DFT results

delafossite copper indium oxide, uniaxially strained by -1.5% along [1-100], zero transverse strain
functional: GGA-PBEsol
remark: doubtful
low-frequency dielectric constant: 8.6

CuAu-ordered CuInS2 (P-4m2)
functional: PBEsol+D3(BJ)
formation energy from the elements: -0.57 eV/atom
observed: CuInS2 (I-42d): formation enthalpy -221.7 kJ/mol